Compound	Space group	lab value	Method	Result
cubic MnV$_{2}$O$_{4}$	-	-	DFT (PBEsol)	polycrystalline shear modulus G 37.4 GPa; orientation-averaged Young's modulus 105 GPa; isotropic Poisson ratio ν 0.401; elastic stiffness c11 233 GPa; elastic stiffness c12 150 GPa; elastic stiffness c13 150 GPa
Li$_{2}$GeO$_{3}$	Cmc2$_{1}$, no. 36	-	HSEsol	polycrystalline shear modulus G 45.4 GPa; orientation-averaged Young's modulus 114 GPa; isotropic Poisson ratio ν 0.252; elastic stiffness c11 138 GPa; elastic stiffness c12 47.3 GPa; elastic stiffness c13 50.1 GPa
hexagonal close-packed Tc	-	shear modulus = 124 GPa (hcp, polycrystal, 78 K), Young's modulus = 322 GPa (hcp), Poisson's ratio = 0.31 (hcp)	rVV10	polycrystalline shear modulus G 130 GPa; orientation-averaged Young's modulus 340 GPa; isotropic Poisson ratio ν 0.303; elastic stiffness c11 466 GPa; elastic stiffness c12 222 GPa; elastic stiffness c13 171 GPa
zincblende CdS	F$\bar{4}$3m, no. 216	CdS (P63mc): Poisson's ratio = 0.38; CdS (hexagonal, P63mc): shear modulus = 15 GPa (293 K, polycrystal average from single-crystal data), Young's modulus = 42 GPa (polycrystal, 293 K)	BLYP	polycrystalline shear modulus G 17.8 GPa; orientation-averaged Young's modulus 47.5 GPa; isotropic Poisson ratio ν 0.329; elastic stiffness c11 60.2 GPa; elastic stiffness c12 39.4 GPa; elastic stiffness c13 39.4 GPa
ZrSi2	Cmcm	Young's modulus = 234.8 GPa (orthorhombic), Poisson's ratio = 0.22	rev-vdW-DF2	polycrystalline shear modulus G 97.0 GPa; orientation-averaged Young's modulus 232 GPa; isotropic Poisson ratio ν 0.197; elastic stiffness c11 238 GPa; elastic stiffness c12 77.6 GPa; elastic stiffness c13 87.9 GPa
crocoite (PbCrO$_{4}$)	-	-	optB88-vdW	polycrystalline shear modulus G 21.6 GPa; orientation-averaged Young's modulus 56.9 GPa; isotropic Poisson ratio ν 0.315; elastic stiffness c11 110 GPa; elastic stiffness c12 24.1 GPa; elastic stiffness c13 31.7 GPa
rhombohedral Sb$_{2}$Te$_{3}$	-	shear modulus = 18 GPa (polycrystal, 300 K, resonant ultrasound)	rev-vdW-DF2	polycrystalline shear modulus G 22.0 GPa; elastic stiffness c11 74.6 GPa; elastic stiffness c12 17.9 GPa; elastic stiffness c13 23.5 GPa
MgIn2S4	Imma	-	r2SCAN+D4	polycrystalline shear modulus G 29.2 GPa; orientation-averaged Young's modulus 77.7 GPa; isotropic Poisson ratio ν 0.330
K2Hg(CN)4	Fd-3m	-	HSE06+D3	polycrystalline shear modulus G 2.51 GPa; orientation-averaged Young's modulus 7.20 GPa; isotropic Poisson ratio ν 0.434; elastic stiffness c11 23.5 GPa; elastic stiffness c12 15.5 GPa; elastic stiffness c13 15.5 GPa
YbTe	Fm-3m	-	HSE06 hybrid DFT	polycrystalline shear modulus G 26.5 GPa; orientation-averaged Young's modulus 64.6 GPa; isotropic Poisson ratio ν 0.217; elastic stiffness c11 92.6 GPa; elastic stiffness c12 10.9 GPa; elastic stiffness c13 10.9 GPa
TmPO4	I41/amd	Young's modulus = 162 GPa (polycrystal, 98% dense), Poisson's ratio = 0.303 (polycrystal, 98% dense)	RPBE	polycrystalline shear modulus G 61.9 GPa; orientation-averaged Young's modulus 159 GPa; isotropic Poisson ratio ν 0.286; elastic stiffness c11 217 GPa; elastic stiffness c12 24.7 GPa; elastic stiffness c13 88.5 GPa
Be$_{4}$B	P4/nmm, no. 129	shear modulus = 135 GPa (ceramic, contains BeO and BeB2 impurities and some porosity), Poisson's ratio = 0.094 (ceramic, 1.5% voids)	BLYP	polycrystalline shear modulus G 145 GPa; orientation-averaged Young's modulus 320 GPa; isotropic Poisson ratio ν 0.106; elastic stiffness c11 355 GPa; elastic stiffness c12 -8.1 GPa; elastic stiffness c13 54.0 GPa